{"compound": "CsPdSe", "space_group": "C2/m, no. 12", "method": "r2SCAN+rVV10", "spectral width of the hyperbolic regime [eV]": 1.74, "mean imaginary dielectric constant ε₂ due to interband transitions at wavelengths of 800 to 2500 nm": 0.96}
{"compound": "Ba2SiS", "space_group": "Cmcm, no. 63", "method": "r2SCAN+rVV10", "enthalpy of formation [eV per atom]": -1.46}
{"compound": "ScIn2GaN4", "space_group": "C2/m, no. 12", "system": "+1.5% isotropic strain within the (010) plane", "method": "HSE06", "calculated minimum direct band gap [eV]": 2.134}
{"compound": "P-6m2 NbN(10-10) on P-1 In4Sn3O12(001)", "method": "r2SCAN+rVV10", "shortest interatomic distance across the interface [angstrom]": 1.88, "interfacial dipole [eV]": 0.82}
{"compound": "InPbSb", "space_group": "P63mc", "method": "LDA", "calculated band gap [eV]": 0.00}
{"compound": "Ag2AuCu5", "space_group": "Amm2, no. 38", "method": "r2SCAN", "crystal density [g/cm^3]": 11.03, "average nearest-neighbor distance [angstrom]": 2.638}
{"compound": "Sn2WMoS8", "space_group": "P-6m2", "system": "Cl substituting for S (site 2 of 4), 12.5% Cl", "method": "rVV10", "remark": "doubtful: the moment doesn't fit the electron count, so bands are partly filled on this k-mesh", "M_tot per cell [Bohr magnetons]": 0.882, "max. atomic spin moment m_s [Bohr magnetons]": 0.602}
{"compound": "Cr4Sn3Ge(PO4)8", "space_group": "Cm", "method": "r2SCAN+U", "crystal density [g/cm^3]": 4.01, "energy above the convex hull of competing phases [meV/atom]": 104}
{"compound": "Tl2Te3", "space_group": "C2/c, no. 15", "method": "r2SCAN with spin–orbit coupling", "remark": "The undoped crystal's own electrons and holes change the coefficient by 10 μV/K or more up to 10¹⁸ per cm³ at 600 K and up to 10¹⁹ at 900 K, and the second set's often at heavier doping and lower temperature too. Those values, of which some even have their sign reversed, hang on the gap, and on giving electrons and holes the same relaxation time. r2SCAN usually makes a gap too narrow. HSE06 gives these bands a gap of 0.68 eV", "thermopower of the undoped material at room temperature assuming DOS-proportional scattering [μV K⁻¹]": -691, "thermopower of the undoped material at 600 K assuming DOS-proportional scattering [μV K⁻¹]": -410, "thermopower of the undoped material at 900 K assuming DOS-proportional scattering [μV K⁻¹]": -290}
{"compound": "La3Mo on amorphous ZrO2", "method": "r2SCAN", "remark": "a learned potential made the glass", "Φ_m of the separated electrode [eV]": 2.747}
{"compound": "Li4PuO5", "space_group": "I4/m, no. 87", "method": "r2SCAN", "unsigned on-site spin magnetic moment (Pu, w/ SOC) [Bohr magnetons]": 1.73}
{"compound": "GaAl4As4Sb", "space_group": "I-4m2, no. 119", "method": "PBEsol", "enthalpy of formation [eV per atom]": -0.33}
{"compound": "(As2)(S6)2(As4O6)2", "space_group": "R-3m, no. 166", "method": "HSE06+D3", "calculated smallest direct gap [eV]": 2.93, "crystal density [g/cm^3]": 3.18, "energy above the convex hull of competing phases [meV/atom]": 141}
{"compound": "CoNiCuSn2", "space_group": "P3m1", "system": "on the lattice of CoNiCuAl2", "method": "r2SCAN", "softest optical mode frequency at q = 0 (negative if unstable) [1/cm]": 137.0}
{"compound": "Li6YLuAs4", "space_group": "C2/m, no. 12", "method": "WC", "remark": "doubtful: it includes the strain energy of another functional's geometry", "enthalpy of formation [eV per atom]": -0.99}
{"compound": "FrEuW2O8", "space_group": "C2/c, no. 15", "method": "r2SCAN+U", "enthalpy of formation [eV per atom]": -2.51}
{"compound": "WO3", "space_group": "Pnma, no. 62", "method": "DD-RSH-CAM with spin-orbit coupling", "calculated E_g^dir − E_g (DD-RSH-CAM) [eV]": 0.84}
{"compound": "monoclinic Ga2O3", "system": "+1% isotropic strain within the (001) plane", "lab value": "unstrained Ga2O3 (C2/m): volume 10.44 Å³/atom (273 K, diffraction)", "method": "GFN1-xTB (tight binding)", "volume per atom [Å^3/atom]": 11.3}
{"compound": "Tl4PaNp3O12", "space_group": "R-3, no. 148", "method": "r2SCAN+U", "μ_0M [T]": 0.21}
{"compound": "Ca4Ga2N", "space_group": "I41/amd, no. 141", "method": "r2SCAN", "L*": 74, "color coordinate a*": 0.00, "CIELAB b* (+ yellow, − blue)": 1, "colour coordinate C* (CIELAB)": 1}
{"compound": "Ca2MnPt3", "space_group": "R-3m, no. 166", "method": "r2SCAN", "absolute value of eQV_zz/h at the manganese nucleus [MHz]": 57.6, "highest ν_NQR(Mn) [MHz]": 17.3}
{"compound": "SrV2O2F8", "space_group": "C2/m, no. 12", "method": "r2SCAN+rVV10", "energy above the convex hull [meV/atom]": 0.0, "cohesion energy [eV per atom]": 5.16, "crystal density [g/cm^3]": 3.36}
{"compound": "Ni3CoSe6", "space_group": "R3, no. 146", "method": "r2SCAN", "main component V_zz of the EFG tensor at Co [×10²¹ V/m²]": -0.02}
{"compound": "Mg6Ag2Zn", "space_group": "P-3m1, no. 164", "method": "r2SCAN", "average atomic basin volume of magnesium from Bader analysis [Å3]": 8.4, "average atomic basin volume of silver from Bader analysis [Å3]": 45.7, "average atomic basin volume of zinc from Bader analysis [Å3]": 30.4}